r²SCAN+rVV10 predicts that the (111) surface of Sr (Fm-3m) has a work function of 2.82 eV. Measurements on Sr (fcc, Fm-3m) find a work function of 2.59 eV.
r²SCAN+rVV10 gives orthorhombic BaTe₂O₆ (Cmcm) a bulk modulus of 93 GPa. As measured, BaTe2O6 (Cmcm) has a bulk modulus of 88 GPa (synchrotron X-ray diffraction in a diamond-anvil cell).
r²SCAN+U predicts that CeVO4 (I41/amd) has an isotropic shear modulus of 37.3 GPa, an isotropic Young's modulus of 101 GPa, an isotropic Poisson's ratio of 0.352, an elastic constant C11 of 201 GPa, an elastic constant C12 of 33.8 GPa and an elastic constant C13 of 73.8 GPa.
DFT (r2SCAN) predicts that neutral V(Ag) in wurtz-stannite AgCd₂GaS₄ (in the silver-rich limit) has a unrelaxed formation energy of 1.58 eV.
DFT (r2SCAN) gives tetragonal HfZrIn (I4mm) a quadrupole coupling size (Zr) of 14.1 MHz, a highest NQR line (Zr) of 4.24 MHz, a field gradient Vzz (In) of -2.83 ×10²¹ V/m², a field gradient's asymmetry (In) of 0.00, a quadrupole coupling size (In) of 52.8 MHz and a highest NQR line (In) of 8.80 MHz.
DFT (r2SCAN) gives hexagonal SnP₃O₉ (P6̄c2) a mean electron mass of 1.50 m_e.
hybrid DFT (HSE06) gives VAg4 (C2/m) (remark: doubtful: it includes the strain energy of another functional's geometry) an energy of formation of 0.10 eV/atom.
r²SCAN+rVV10 gives monoclinic CrPSe₃S (C2/m) (at T = 300 K) a median speed (heat carriers along the best direction) of 2.1 km/s and a median lifetime (heat carriers along the best direction) of 25 ps.
DFT (r2SCAN) gives cubic Fe₃Zn (Pm3̄m) a volume of 12.1 Å³/atom.
DFT (r2SCAN) predicts that triclinic Cs₃Ag₂HP₄O₁₄ (P1̄) has a field gradient Vzz (Ag) of 3.13 ×10²¹ V/m², a field gradient's asymmetry (Ag) of 0.65, a field gradient Vzz (H) of 0.47 ×10²¹ V/m², a field gradient's asymmetry (H) of 0.31, a quadrupole coupling size (H) of 0.033 MHz and a highest NQR line (H) of 0.027 MHz.
r²SCAN+D3(BJ) predicts that triclinic SnAu₂H₈ (P1̄) (+1.6% axial strain in the [100] direction) has a calculated band gap of 0.00 eV.
r²SCAN shifted to the HSE06 gap predicts that monoclinic K₂Si₂O₅ (Cc) has a refractive index at long wavelengths of 1.53, an electronic permittivity of 2.34, a refractive index at 589 nm of 1.54, a birefringence at long wavelengths of 0.010, a birefringence at 589 nm of 0.010 and a Abbe number of 74. In experiments on K2Si2O5 (amorphous), the refractive index is 1.513 (at 589 nm).
DFT (r2SCAN) gives KGaThCl6 (P-31c) a r2SCAN gap without the coupling of 3.91 eV.
r²SCAN+rVV10 gives orthorhombic TlMgCl₃ (Pnma) a mean Bader basin volume (Tl) of 28.3 Å³, a mean Bader basin volume (Mg) of 5.5 Å³ and a mean Bader basin volume (Cl) of 29.1 Å³.
DFT (r2SCAN) gives monoclinic FeCoSi₂ (Cm) a bulk modulus of 235 GPa.
DFT (r2SCAN) predicts that hexagonal Pt₂Ga (P6₃/mmc) has a states at Fermi level with spin-orbit coupling of 0.24 per eV per atom.